First-principles data

Cu2Ru2O5 (space group C2)
functional: r²SCAN
ΔHf: -0.90 eV per atom

BiIn2Se4 (space group Imma)
functional: r²SCAN+rVV10
In–Se nearest-neighbor distance: 2.67 angstrom
Bi–Se nearest-neighbor distance: 2.94 angstrom

Be2SiC2 (space group P-4m2)
functional: r²SCAN+rVV10
ρ: 2.88 g/cm³
cohesive energy: 5.67 eV per atom

Nb3Rh7 (space group Cmmm), spin-orbit: if heavy
functional: r²SCAN
e-ph-limited resistivity at room temperature, minimised over current direction: 13.27 uOhm cm
ratio of the resistivity along the least conductive direction to that along the most conductive: 3.09
phonon-limited resistivity at 77 K from the Ziman formula (r2SCAN, including any spin-orbit correction): 2.64 uOhm cm
phonon-limited TCR at room temperature (r2SCAN, including any SOC correction): 0.368 % per K
τ_Drude (300 K, r2SCAN, SOC-corrected where applicable): 14.7 fs
r2SCAN plasma energy including any spin-orbit correction: 4.15 eV

MnPS4 (space group C2/m)
functional: r²SCAN+rVV10
rms atomic displacement of manganese per Cartesian direction at 298 K: 0.077 angstrom
rms atomic displacement of phosphorus per Cartesian direction at 298 K: 0.088 angstrom
rms atomic displacement of sulfur per Cartesian direction at 298 K: 0.084 angstrom

Ba2InSnTe5 (space group Cmc21)
functional: r²SCAN+rVV10
D(EF): 0.30 per eV per atom

LiSe2 (space group P21/c)
functional: HSE
min. optical phonon freq. at Γ (imag. as negative): -83.15 cm-1

LaPdZnSi2 (space group I-4m2)
functional: r²SCAN
V/N: 18.2 A^3/atom

Nb3Ag electrode on hafnium oxide
functional: r²SCAN
remark: a learned potential made the glass; this method failed a lab check: effective work function on HfO₂
EWF: 3.774 eV

MgInCl5 (space group Immm)
functional: HSE06+BSE
ground-state direct-exciton binding energy: 0.990 eV
photon energy of the first optically allowed exciton resonance: 2.697 eV

GaAl6NAs6 (space group Cm)
functional: r²SCAN+D3(BJ)
calculated energy band gap: 0.74 eV

amorphous Zr54Ta27Hf19 oxide
functional: r²SCAN+rVV10
remark: a learned potential made the glass
mass density: 7.05 g/cm³

Nb14WGe (space group Cmmm)
functional: r²SCAN
bandwidth of hyperbolic dispersion: 0.00 eV
mean imaginary dielectric constant ε₂ due to interband transitions at wavelengths of 800 to 2500 nm: 56

LiIrTe2 (space group P-3m1), +2.25% shear deformation between [11-20] and [1-100]
functional: BEEF-vdW
min. optical phonon freq. at Γ (imag. as negative): 136.3 cm-1

Co4P4Se3S (space group R3), biaxial ε∥ = +3%, (11-20) plane
functional: LDA
calculated smallest valence-to-conduction band gap at the same k-point: 0.972 eV

cubic CsClO4 (space group F-43m)
functional: r²SCAN
energy above the convex hull: 32 meV atom⁻¹
cohesive energy: 2.96 eV per atom
ρ: 3.14 g/cm³
measured: CsClO4 (orthorhombic, Pnma): density = 3.327 g/cm³ (277 K)

MgTe0.111Se0.889 (space group F-43m), random alloy
functional: r²SCAN+rVV10
enthalpy of mixing: 6.4 meV atom⁻¹
enthalpic interaction parameter: 0.131 eV per shared site
ρ: 3.37 g/cm³
V/V_Vegard − 1: -0.1 %

Cs2Tl3Br5 (space group C2/m)
functional: HSE
unit-cell parameter a: 17.53 angstrom
unit-cell edge length b: 4.877 angstrom
lattice parameter c: 12.57 angstrom

ZrGeTe4 (space group Cmc21)
functional: r²SCAN+D3
V/N: 29.9 A^3/atom
measured: volume = 29.04 Å³/atom (150 K, diffraction)

Cs3Bi5Cu2S10 (space group Pnnm)
functional: r²SCAN+rVV10
energy above the convex hull: 2 meV atom⁻¹
cohesive energy: 3.43 eV per atom
ρ: 5.74 g/cm³
ΔHf (incl. SOC): -0.644 eV per atom

Ba2La2O2Se3 (space group C2/m)
functional: GGA-PBEsol
Debye temperature from elastic wave velocities: 221.5 K

monoclinic LaCu6
functional: r²SCAN
real part of the dielectric function at 633 nm: -7.2
imaginary part of the dielectric function at 633 nm: 16

MnFe15 (space group Pm-3m)
functional: r²SCAN
pressure coefficient of the highest-frequency mode: 3.6 cm-1/GPa
−d ln ω_max/d ln V: 1.84
minimum mode Grüneisen parameter for frequencies at or above 50 cm-1: 0.65
bulk modulus of elasticity: 157 GPa

Sc2IrO6 (space group P42/mnm)
functional: r²SCAN
energy above the convex hull: 47 meV atom⁻¹
cohesive energy: 6.00 eV per atom
ρ: 5.98 g/cm³
ΔHf (incl. SOC): -2.425 eV per atom

Ba2Ni(PO4)2 (space group P21/c)
functional: HSE
calculated minimum direct band gap: 5.60 eV

cubic BN, N self-interstitial, defect formation energy minimized over growth conditions
functional: r²SCAN with HSE06 band edges
defect formation energy at mid-gap: 9.90 eV

Tl2Pm2US6 (space group C2/m)
functional: r²SCAN+rVV10
remark: 4f levels left out
energy above the convex hull: 57 meV atom⁻¹
ρ: 5.84 g/cm³
net moment of the non-4f electrons: 0.00 μB per formula unit

ScNiCuSi2 (space group I-4m2)
functional: r²SCAN
stiffness coefficient c11: 225 GPa
stiffness coefficient c12: 79.8 GPa
stiffness coefficient c13: 114 GPa
stiffness coefficient c33: 250 GPa
stiffness coefficient c44: 80.2 GPa
stiffness coefficient c66: 66.5 GPa

Tl2NpPuSe4 (space group P2/m)
functional: r²SCAN+rVV10
maximum spin moment within an atomic sphere: 4.87 μB

AgGaTeSe (space group I212121)
functional: Boltzmann equation in r²SCAN
relative coherence contribution to the lattice thermal conductivity at room temperature (BTE, r2SCAN): 15.78 %
κL anisotropy (max/min) at room temperature from the r²SCAN phonon BTE: 1.16
lowest principal lattice thermal conductivity at room temperature from the phonon Boltzmann equation with r2SCAN force constants: 0.67 W/m·K
mean relative phonon linewidth at room temperature (BTE, r2SCAN): 5.50 %
isotropic average of the lattice thermal conductivity at room temperature at the r2SCAN level: 0.711 W/m·K

Lu5YO9 (space group P3m1)
functional: GGA-PBEsol
calculated energy band gap: 3.91 eV

Sc4CoCu2 (space group Cmmm)
functional: r²SCAN
magnetic moment: 0.00 μ_B/atom